Calculated properties

Calculations on Pt2Pd2SiGe in P4mm (1 + 1 superlattice) with r²SCAN yield a volume of 16 Å³ per atom.
Calculations on In5AlSb6 in P3m1 with PET-OMAD-S (machine-learned potential) yield a volume of 34 Å³ per atom.
With r²SCAN, we obtain for LaPd6Si4 in P-6m2 a states at the Fermi level per eV per atom of its element (La 5d) of 0.71, a states at the Fermi level per eV per atom of its element (La 4f) of 0.063, a states at the Fermi level per eV per atom of its element (Pd 4d) of 0.25 and a states at the Fermi level per eV per atom of its element (Si 3p) of 0.37.
Calculations on K2PdC2 in P-3m1 with HSE yield a calculated band gap of 2.3 eV. As measured, K2PdC2 (P-3m1) has an optical gap of 2.55 eV (at the absorption edge's inflection point, at an unstated temperature, by diffuse reflectance, on a powder).
With r2SCAN+U, we obtain for HP-vanadyl pyrophosphate a mean phonon frequency (V) of 336 cm-1, a mean phonon frequency (P) of 645 cm-1 and a mean phonon frequency (O) of 516 cm-1.
With r2SCAN+U+rVV10, we obtain for YbCo(OH)2Cl2 in Pm an electrons per atom (filled shells, Yb 5d) of 1.0, a band centre from the Fermi level (filled shells, Yb 5d) of -6.17 eV, an electrons per atom (filled shells, Yb 4f) of 13.4, a band centre from the Fermi level (filled shells, Yb 4f) of -0.68 eV, an electrons per atom (filled shells, Co 3d) of 7.4 and a band centre from the Fermi level (filled shells, Co 3d) of -3.84 eV.
Calculations on R-3m LiCoO2(10-14) on F-43m CdTe(110) with r2SCAN+rVV10 with HSE06 band edges yield a valence offset (film less substrate) of -1.08 eV and a conduction offset (film less substrate) of 1.88 eV.
Calculations on a film of Pd(110) on GeSe(001), lattice match 3 with r2SCAN+rVV10 (remark: this method failed a lab check: work of separation) yield a work of separation of 2.85 J/m².
Calculations on Ag25Ge9Sb14Te52 glass (at.%) with r2SCAN+rVV10 (remark: a learned potential made the glass; this method failed its lab check; its conductivities tend to be low) yield a Allen-Feldman thermal conductivity (100 K) of 0.161 W/(m K), a Allen-Feldman thermal conductivity (150 K) of 0.168 W/(m K), a Allen-Feldman thermal conductivity (200 K) of 0.171 W/(m K), a Allen-Feldman thermal conductivity (250 K) of 0.172 W/(m K), a Allen-Feldman thermal conductivity (400 K) of 0.173 W/(m K) and a Allen-Feldman thermal conductivity (500 K) of 0.173 W/(m K).
Calculations on ScTaRu2 in P4/mmm with r²SCAN yield a mean interband ε2 from 800 to 2500 nm of 22.
Calculations on Yb on Mg's site in akimotoite (MgSiO3) in R-3 (in the growth that favours it most) with r2SCAN with HSE06 band edges yield a formation energy with Fermi level at valence band top (charge +2) of -2.97 eV, a formation energy with Fermi level at valence band top (charge +1) of -2.44 eV and a formation energy with Fermi level at valence band top (charge 0) of 2.23 eV.
Calculations on theta-alumina with r²SCAN yield a formation energy of -3.4 eV per atom. In experiments on Al2O3 (phase not stated), the formation enthalpy is -1676 kJ/mol (298.15 K).